At the PBEsol+DMFT level, MnGa4 in Im-3m (remark: not the ground state) shows an electronic heat capacity coefficient γ of 17.435 mJ/(mol K²). In the lab, it shows a Sommerfeld coefficient of 9.15 mJ/(mol K²) (at low temperatures, by relaxation calorimetry, on several crystals glued together).
According to PBEsol+DMFT, the (110) surface of Pt5Ni4 in I4/mmm (5.7 Å film) has an electronic heat capacity coefficient γ of 94.77 mJ/(mol K²).
At the PBEsol+DMFT level, CoMn in P4/mmm shows an electronic heat capacity coefficient γ of 20.04 mJ/(mol K²).
At the PBEsol+DMFT level, Hf4Ru in I4/m, #87 shows an electronic heat capacity coefficient γ of 16.280 mJ/(mol K²).
According to PBEsol+DMFT, C40 VSi2 in P6_422, #181 has an electronic heat capacity coefficient γ of 7.014 mJ/(mol K²). Experiment gives it a Sommerfeld coefficient of 6.06 mJ/(mol K²) (low-temperature specific heat).
According to PBEsol+DMFT, TiNi2Al in P4/mmm, #123 has an electronic heat capacity coefficient γ of 9.348 mJ/(mol K²). In the lab, TiNi2Al (Heusler, Fm-3m) shows a Sommerfeld coefficient of 13.368 mJ/(mol K²).
According to PBEsol+DMFT, CaRh2O6 in P-31m has an electronic heat capacity coefficient γ of 33.579 mJ/(mol K²).
According to PBEsol+DMFT, ReNiSn in P4/nmm, #129 has an electronic heat capacity coefficient γ of 5.526 mJ/(mol K²).